{"formula": "a-Ta0.73Ti0.17Si0.1O2.365", "xc": "r2SCAN+rVV10", "remark": "a learned potential made the glass", "electronic dielectric constant": 4.25, "ε_static": 20.3}
{"formula": "orthorhombic bismuth tantalate (BiTaO4)", "sg": "Pnna", "case": "(010) slab", "xc": "r2SCAN", "remark": "may be polar", "surface energy per unit area [J/m^2]": 1.56}
{"formula": "Mg2Ti3O8", "sg": "P63mc", "case": "O vacancy, site 6c at 0.16 0.84 0.27", "xc": "r2SCAN with HSE06 band edges", "remark": "further charges may be stable", "emission bandwidth at room temperature for hole capture by a center of charge +1 [eV]": 0.58}
{"formula": "a-LaHfAlZrOxNy (La:Hf:Al:Zr = 29:26:24:21, O:N = 94:6)", "xc": "r2SCAN+rVV10", "remark": "a learned potential made the glass", "⟨Z*⟩ of Al [e]": 2.87, "⟨Z*⟩ of Hf [e]": 4.75, "⟨Z*⟩ of La [e]": 4.19, "⟨Z*⟩ of N [e]": -2.97, "⟨Z*⟩ of O [e]": -2.42, "⟨Z*⟩ of Zr [e]": 4.80}
{"formula": "rhombohedral Cs3RbCdCr3Br12", "sg": "R-3", "xc": "r2SCAN+rVV10", "largest atom-resolved magnetic moment [μB]": 3.59, "net magnetization [T]": 0.23, "min(E_non-FM) − EFM [meV per magnetic atom]": 35}
{"formula": "film of Fm-3m Ca (110) on Cmc2_1 Bi2SiO5 (110)", "xc": "r2SCAN+rVV10 with HSE06 band edges", "remark": "this method failed a lab check: a barrier's change between two metals on one substrate", "p-type barrier height [eV]": 3.44}
{"formula": "tetragonal neptunium antimonide (NpSb)", "sg": "P4/mmm", "measured": "NpSb (Fm-3m): volume = 30.58 Å³/atom (diffraction)", "xc": "r2SCAN", "mean atomic volume [Å3/atom]": 28.1}
{"formula": "Pm-3m TiIr3 (111) deposited on Pm-3m HoTl (111)", "xc": "r2SCAN+rVV10", "work per unit area to separate the interface into two free surfaces [J/m^2]": 3.47, "minimum interfacial distance [Å]": 2.81, "contact potential difference Φ(film) − Φ(substrate) [eV]": 1.05}
{"formula": "AgScSnSeS2", "sg": "Cmcm", "xc": "r2SCAN", "Vzz(Ag) [×10²¹ V/m²]": -16.7, "(Vxx − Vyy)/Vzz at the Ag site": 0.05, "Vzz(Sc) [×10²¹ V/m²]": 2.97, "(Vxx − Vyy)/Vzz at the Sc site": 0.21, "Sc quadrupolar coupling constant CQ (absolute value) [MHz]": 15.8, "position of the highest-frequency peak in the scandium NQR spectrum [MHz]": 3.37}
{"formula": "monoclinic Bi2Te2S", "sg": "P2_1/m", "xc": "r2SCAN+rVV10", "average Bader volume of Bi [Å^3]": 26.2, "average Bader volume of Te [Å^3]": 39.5, "average Bader volume of S [Å^3]": 30.7}
{"formula": "Li2TlAlSe4", "sg": "I-4", "case": "-3% biaxial strain in the (001) plane", "xc": "PBEsol", "remark": "without LO-TO splitting", "highest optical phonon frequency at Γ [cm-1]": 396}
{"formula": "tetragonal SrMnSb2", "sg": "P4/nmm", "xc": "r2SCAN", "net magnetization [μB per atom]": 0.00}